monoclinic ZrO2 (P21/c)
functional: evGW0 from r2SCAN
minimum direct band gap (evGW0): 5.85 eV
observed: smallest direct gap = 5.3 eV (monoclinic, electron energy loss spectroscopy)